Formula, Symmetry, Case, lab value, Method, Remark, Result
MgHg3Se2Te2, P3m1, -, -, DFT-LDA, doubtful: it includes the strain energy of another functional's geometry, formation energy from the elements -0.4 eV atom⁻¹
B2 ZnY, -, -, volume 22.90 Å³/atom (diffraction), "PBEsol, at 300 K with vibrations", -, PBEsol volume at 300 K including vibrational effects 22.08 Å3/atom
VOF, "Pmn21, No. 31", -, -, DFT (PBE), -, formation energy from the elements -2.6 eV atom⁻¹
KPO2F2, Pnma, -, volume 15.87 Å³/atom (diffraction), PBE0, -, V/N 16 Å3/atom
Ba6Nb2O11, P1, -, -, DFT (PBE), -, calculated lowest direct bandgap 3.17 eV
CsSn2BS6, P1, -, -, r2SCAN meta-GGA, -, formation energy from the elements -0.7 eV atom⁻¹
SrSiO3, Pm-3m, P on Si's site, -, "r2SCAN, against HSE06's band edges", -, donor transition level of the dopant below the conduction-band minimum 1.00 eV; acceptor charge transition level referenced to the VBM 3.72 eV; deepest defect level measured from the nearest band edge 1.00 eV
InGa2P2As, P3m1, -, -, PET-OMat-S (machine-learned potential), -, Hill shear modulus 36.10 GPa; E_VRH 90.88 GPa; C11 115.3 GPa; C12 38.11 GPa; C13 32.18 GPa; C33 129.4 GPa